Computed values

[r2SCAN, harmonic, at constant volume] TiMnPt₂ in No. 139: harmonic heat capacity at 298 K by r2SCAN = 94.4 J/(mol K)
[DFT (r2SCAN)] Cu₂Ge₃O₈ in No. 12: isochoric heat capacity (50 K) = 25 J/(mol K), isochoric heat capacity (100 K) = 79 J/(mol K), isochoric heat capacity (200 K) = 177 J/(mol K), isochoric heat capacity (298 K) = 234 J/(mol K), isochoric heat capacity (600 K) = 296 J/(mol K), isochoric heat capacity (1000 K) = 313 J/(mol K)
[DFT (r2SCAN)] Ti₂IrAu₂ in No. 65: energy above hull = 93 meV/atom, cohesive energy = 5.25 eV/atom, states at Fermi level = 0.69 per eV per atom, unenhanced Sommerfeld coefficient = 8.15 mJ/(mol K²), density = 13.64 g/cm³, formation energy with spin-orbit coupling = -0.590 eV/atom
[DFT (r2SCAN)] La₆Ni₂Ru in No. 14: energy above hull = 51 meV/atom, cohesive energy = 4.56 eV/atom, states at Fermi level = 0.96 per eV per atom, unenhanced Sommerfeld coefficient = 20.43 mJ/(mol K²), density = 6.54 g/cm³
[PBEsol+DMFT] CoNi₄ in No. 166: electronic heat capacity coefficient γ = 86.00 mJ/(mol K²)
[r2SCAN+rVV10] amorphous Al₀.₄Si₀.₄Ca₀.₂O₁.₀₁N₀.₃₉ (remark: a learned potential made the glass): vibrational entropy at 300 K = 1.71 k_B per atom, zero-point energy = 93.2 meV/atom
[r2SCAN+rVV10] AgGaTeSe in I212121: isochoric heat capacity (50 K) = 44.8 J/(mol K), isochoric heat capacity (100 K) = 74.0 J/(mol K), isochoric heat capacity (200 K) = 91.6 J/(mol K), isochoric heat capacity (298 K) = 96.0 J/(mol K), isochoric heat capacity (600 K) = 98.8 J/(mol K), isochoric heat capacity (1000 K) = 99.6 J/(mol K)
[PBEsol+DMFT] MnFe in No. 65: electronic heat capacity coefficient γ = 14.380 mJ/(mol K²)
[DFT (r2SCAN)] MgPd₆As in No. 123: energy above hull = 111 meV/atom, cohesive energy = 4.00 eV/atom, states at Fermi level = 0.66 per eV per atom, unenhanced Sommerfeld coefficient = 12.40 mJ/(mol K²), density = 10.14 g/cm³
[PBEsol+DMFT] CoNiAl₆ in No. 160: electronic heat capacity coefficient γ = 21.072 mJ/(mol K²)
[DFT (r2SCAN)] Y₄AgZn in No. 123: energy above hull = 33 meV/atom, cohesive energy = 3.68 eV/atom, states at Fermi level = 0.71 per eV per atom, unenhanced Sommerfeld coefficient = 10.08 mJ/(mol K²), density = 5.47 g/cm³
[DFT-PBEsol] AuPd in No. 59: lowest optical phonon at the zone centre (negative if imaginary) = 75.65 cm⁻¹, mean linear thermal expansion coefficient at 300 K = 11.37 10⁻⁶/K, mean Grüneisen parameter at 300 K = 2.486, heat capacity at constant pressure at 300 K = 50.56 J/(mol K), entropy at 298.15 K = 80.78 J/(mol K)
[r2SCAN+rVV10] hexagonal LaCl3 in P63/m: isochoric heat capacity (50 K) = 28.4 J/(mol K), isochoric heat capacity (100 K) = 65.2 J/(mol K), isochoric heat capacity (200 K) = 88.8 J/(mol K), isochoric heat capacity (298 K) = 94.4 J/(mol K), isochoric heat capacity (600 K) = 98.4 J/(mol K), isochoric heat capacity (1000 K) = 99.2 J/(mol K) [experimental value: heat capacity = 24.76 cal/(mol K) (298 K)]
[DFT (r2SCAN)] Ba₂Pt₆GeSb in No. 166: energy above hull = 86 meV/atom, cohesive energy = 5.14 eV/atom, states at Fermi level = 0.39 per eV per atom, unenhanced Sommerfeld coefficient = 9.1 mJ/(mol K²), density = 11.75 g/cm³, formation energy with spin-orbit coupling = -0.632 eV/atom
[PBEsol+DMFT] MgZrCoIn in P4222: electronic heat capacity coefficient γ = 5.008 mJ/(mol K²)
[r2SCAN+rVV10] TiNbS4 in P2/m: energy above hull = 33 meV/atom, cohesive energy = 5.34 eV/atom, states at Fermi level = 0.38 per eV per atom, unenhanced Sommerfeld coefficient = 5.34 mJ/(mol K²), density = 3.74 g/cm³
[r2SCAN, harmonic] Pd₅Ge₂ in No. 15: ratio of the lowest phonon gap's upper edge to its lower (1 if there is no gap) by r2SCAN = 1.06, zero-point energy by r2SCAN = 25.4 meV per atom, vibrational entropy at 298 K by r2SCAN = 275.8 J/(mol K)
[DFT (r2SCAN)] CuAg₂ZnGa in No. 44: energy above hull = 73 meV/atom, cohesive energy = 2.79 eV/atom, states at Fermi level = 0.26 per eV per atom, unenhanced Sommerfeld coefficient = 3.05 mJ/(mol K²), density = 8.88 g/cm³
[DFT (r2SCAN)] Cr4Al3 in I4/mmm: energy above hull = 84 meV/atom, cohesive energy = 3.65 eV/atom, states at Fermi level = 0.28 per eV per atom, unenhanced Sommerfeld coefficient = 4.55 mJ/(mol K²), density = 5.07 g/cm³
[DFT (r2SCAN)] ScCoBN in No. 129: energy above hull = 75 meV/atom, cohesive energy = 6.09 eV/atom, states at Fermi level = 0.25 per eV per atom, unenhanced Sommerfeld coefficient = 2.36 mJ/(mol K²), density = 5.39 g/cm³
[r2SCAN+rVV10] Ba₂Cd₂O₂TeSe in No. 156: isochoric heat capacity (50 K) = 81.6 J/(mol K), isochoric heat capacity (100 K) = 134.4 J/(mol K), isochoric heat capacity (200 K) = 173.6 J/(mol K), isochoric heat capacity (298 K) = 186.4 J/(mol K), isochoric heat capacity (600 K) = 196.0 J/(mol K), isochoric heat capacity (1000 K) = 198.4 J/(mol K)
[DFT (r2SCAN)] BaSrPdF₆ in No. 41: vibrational entropy (50 K) = 27.9 J/(mol K), vibrational entropy (100 K) = 86.4 J/(mol K), vibrational entropy (200 K) = 189.9 J/(mol K), vibrational entropy (298 K) = 265.5 J/(mol K), vibrational entropy (600 K) = 412.2 J/(mol K), vibrational entropy (1000 K) = 524.7 J/(mol K)
[DFT (r2SCAN)] V₄Ga₃ in No. 139: energy above hull = 75 meV/atom, cohesive energy = 4.11 eV/atom, states at Fermi level = 0.76 per eV per atom, unenhanced Sommerfeld coefficient = 12.46 mJ/(mol K²), density = 6.77 g/cm³
[DFT (r2SCAN)] CaIrAl in No. 57: energy above hull = 35 meV/atom, cohesive energy = 4.98 eV/atom, states at Fermi level = 0.38 per eV per atom, unenhanced Sommerfeld coefficient = 2.70 mJ/(mol K²), density = 7.10 g/cm³, formation energy with spin-orbit coupling = -0.695 eV/atom
[PBEsol+DMFT] TiTaWGa in No. 216: electronic heat capacity coefficient γ = 1.096 mJ/(mol K²)
[Eliashberg theory (on r2SCAN's linear response, with PBEsol's spin-orbit correction)] SrSn₄ in No. 63: Sommerfeld coefficient γ in r2SCAN, with any correction for spin-orbit coupling = 13.24 mJ/(mol K²), superconducting temperature by anisotropic Eliashberg theory in r2SCAN, with any correction for spin-orbit coupling = 6.3 K, electron-phonon coupling λ = 1.13, superconducting temperature by isotropic Eliashberg theory in r2SCAN, with any correction for spin-orbit coupling = 6.1 K, spread of the superconducting gap over the Fermi surface in r2SCAN, with any correction for spin-orbit coupling = 21 %, London penetration depth without defects in r2SCAN, with any correction for spin-orbit coupling = 58 nm [experimental value: Sommerfeld coefficient = 9.7 mJ/(mol K²) (roughly, from the low-temperature heat capacity, on a single crystal)]
[DFT (r2SCAN)] orthorhombic molybdenum hemicarbide (Mo2C): isochoric heat capacity (50 K) = 9.6 J/(mol K), isochoric heat capacity (100 K) = 29.7 J/(mol K), isochoric heat capacity (200 K) = 48.6 J/(mol K), isochoric heat capacity (298 K) = 58.8 J/(mol K), isochoric heat capacity (600 K) = 69.6 J/(mol K), isochoric heat capacity (1000 K) = 72.9 J/(mol K) [experimental value: Mo2C (phase not stated): heat capacity = 14.55 cal/(mol K) (293 K)]
[DFT (r2SCAN)] TiV₂Rh in No. 216: energy above hull = 67 meV/atom, cohesive energy = 5.25 eV/atom, states at Fermi level = 0.60 per eV per atom, unenhanced Sommerfeld coefficient = 5.68 mJ/(mol K²), density = 7.41 g/cm³
[DFT (r2SCAN)] ScZrRhZn in No. 99: energy above hull = 60 meV/atom, cohesive energy = 4.80 eV/atom, states at Fermi level = 0.64 per eV per atom, unenhanced Sommerfeld coefficient = 6.00 mJ/(mol K²), density = 7.12 g/cm³
[PET-OMat, by thermodynamic integration] Ca3NiSi6 in P-3m1: melting point by a universal potential = 1108 K, heat of fusion by a universal potential = 205 kJ/mol, change of volume on melting by a universal potential = 1.3 %
[DFT (r2SCAN)] Au12Zn6In in R-3: energy above hull = 29 meV/atom, cohesive energy = 2.92 eV/atom, states at Fermi level = 0.25 per eV per atom, unenhanced Sommerfeld coefficient = 11.4 mJ/(mol K²), density = 15.04 g/cm³, formation energy with spin-orbit coupling = -0.172 eV/atom
[r2SCAN+rVV10] InH4F in C2/c: energy above hull = 77 meV/atom, cohesive energy = 2.70 eV/atom, states at Fermi level = 0.03 per eV per atom, unenhanced Sommerfeld coefficient = 0.48 mJ/(mol K²), density = 2.32 g/cm³